DFT results

| crystal | space group | case | functional | remark | result | lab value |
|---|---|---|---|---|---|---|
| NbC | P63/mmc | on the lattice of NbN | PET-MAD-S 1.6 (machine-learned potential) | - | bulk modulus K 319 GPa | unstrained NbC (Fm-3m): bulk modulus = 320 GPa (298 K, isothermal) |
| Ta<sub>7</sub>Fe<sub>3</sub>B<sub>8</sub> | P6/mmm | - | PBE | - | crystallographic density D<sub>x</sub> 12.81 g/cc; decomposition energy (negative if stable) 1 meV atom⁻¹; cohesive energy (E<sub>coh</sub>) 7.47 eV atom⁻¹; DOS at the Fermi level 0.29 per eV per atom | - |
| LuInF<sub>6</sub> | Fm-3m | - | r2SCAN | - | ΔH<sub>f</sub> -3.6 eV atom⁻¹ | - |
| rock-salt RbF | Fm-3m | under 3 GPa pressure | LDA | - | cell volume per atom 19 Å^3/atom | RbF (Fm-3m) at ambient pressure: volume = 22.43 Å³/atom (diffraction) |
| ordered Mg<sub>0.5</sub>Zn<sub>0.5</sub> | Fd-3m | - | r2SCAN | - | ΔH<sub>f</sub> 0.0 eV atom⁻¹ | MgZn (phase not stated): formation enthalpy = -4 kcal/mol (298 K) |
| A15 Ta<sub>3</sub>Au | Pm-3n | - | PET-OMAD-S (machine-learned potential) | - | ΔH<sub>f</sub> -0.1 eV atom⁻¹ | - |
| In2AlPAs2 | P3m1 | - | r2SCAN | - | calculated minimum direct energy gap 0.787 eV | - |
| α-GeSe | Pnma | 2D sheet, number of layers: 1 | r2SCAN | - | conduction band minimum below the vacuum level 3.3 eV | GeSe (Pnma): surface electron affinity = 4.27 eV (ionisation energy less the band gap) |
| Cd<sub>6</sub>In<sub>5</sub> | P4/mmm | - | PBEsol with the coupling to phonons | - | electronic heat capacity coefficient γ<sub>el</sub> 17.09 mJ/(mol K²) | - |
| TiVMn | Cmcm | double counting: fixed, kelvin: 600 | PBEsol+DMFT at 600 K with a fixed double counting | - | share of the density of states projected onto magnetic ions at the poorer gap edge in dynamical mean-field theory (0 if there is no gap or a wide band sets it) 0.0 %; average long-lived magnetic moment of the Mn atoms from DMFT 0.3 Bohr magnetons | - |
| BaCeNi<sub>2</sub>P<sub>2</sub> | P-3m1 | - | PBEsol | - | bulk resistivity at room temperature 52 μΩ cm | - |
| YCuOSe | P4/nmm | - | r²SCAN+rVV10 | - | calculated smallest direct band-gap energy E<sub>g</sub>,dir 1.80 eV | optical gap = 2.58 eV (tetragonal, powder, direct, diffuse reflection) |
| RbAu4Sn2 | I422 | - | r2SCAN | - | crystallographic density D<sub>x</sub> 9.27 g/cc; decomposition energy (negative if stable) 103 meV atom⁻¹; cohesive energy (E<sub>coh</sub>) 3.13 eV atom⁻¹; DOS at the Fermi level 0.42 per eV per atom | - |
| KGaH<sub>3</sub> | P-1 | - | r²SCAN+rVV10 | - | ΔH<sub>f</sub> -0.3 eV atom⁻¹ | - |
| In | I4/mmm | - | MACE-MPA-0 (machine-learned potential) | doubtful | cell volume per atom 27 Å^3/atom | volume = 26.14 Å³/atom (diffraction) |
| Y<sub>4</sub>MgNi<sub>2</sub>Bi | I4/mcm | - | r2SCAN | - | crystallographic density D<sub>x</sub> 5.98 g/cc; decomposition energy (negative if stable) -15 meV atom⁻¹; cohesive energy (E<sub>coh</sub>) 4.24 eV atom⁻¹; DOS at the Fermi level 0.84 per eV per atom | - |
| ScCrBr6 | P-31c | - | HSE06 | - | calculated smallest direct band-gap energy E<sub>g</sub>,dir 3.33 eV | - |
| LiTlHPO<sub>3</sub> | C2 | - | HSE06 | - | calculated band gap 5.1 eV | - |
| LaAu<sub>2</sub> | P6/mmm | - | r2SCAN | - | magnetic moment 0.0 μB per atom | - |
| BPN<sub>2</sub>F<sub>2</sub> | Pc | - | optB86b-vdW | - | calculated band gap 5.5 eV | - |
| sphalerite ZnSe | - | - | r2SCAN | - | crystallographic density D<sub>x</sub> 5.274 g/cc; mean nearest-neighbour distance 2.453 Å; unit-cell edge length a 5.665 Å; Se-site bond length averaged over the 4 nearest neighbours 2.453 Å | density = 5.26 g/cm³ (300 K), a = 5.668 Å (cubic, 300 K) |
| Cu<sub>3</sub>AgO<sub>2</sub> | R-3m | - | PBEsol | - | cell volume per atom 14 Å^3/atom | - |
| BaCuF4 | R-3 | - | PBE | - | crystallographic density D<sub>x</sub> 4.32 g/cc; decomposition energy (negative if stable) 43 meV atom⁻¹; cohesive energy (E<sub>coh</sub>) 4.36 eV atom⁻¹ | - |
| FeBr2Cl | C2/c | - | a study of an altermagnet's splitting in HSE06 (with r²SCAN+U+rVV10's k-mesh correction) | - | mean AM spin splitting at the HSE06 level 0.063 eV | - |